DFT results

Crystal & Space group & Case & Method & Remark & Formation energy [eV per atom] & measured \\
\hline
L12 FePt$_{3}$ & Pm$\bar{3}$m & - & PBE & - & -0.22 & formation enthalpy = -82.78 kJ/mol (high-temperature direct synthesis calorimetry) \\
Sc3PdNi2 & P4/mmm & - & HSE06 & doubtful: it includes the strain energy of another functional's geometry & -0.68 & - \\
Ge$_{2}$AsTe$_{6}$ & C2/c & - & r²SCAN+rVV10 & - & 0.06 & - \\
CePdPtGe$_{2}$ & P4/nmm & - & r²SCAN & - & -0.95 & - \\
Ba$_{2}$CPNIBr & Cm & 1:1 superlattice & r²SCAN & - & -1.43 & - \\
Y5Ga2As & I4/mcm & - & r²SCAN & - & -0.78 & - \\
Ba$_{3}$Pb$_{3}$Sr$_{2}$Ta$_{4}$O$_{18}$ & P$\bar{6}$ & - & LDA & doubtful: it includes the strain energy of another functional's geometry & -2.88 & - \\
NbGe$_{3}$ & P$\bar{1}$ & - & r²SCAN & - & -0.15 & - \\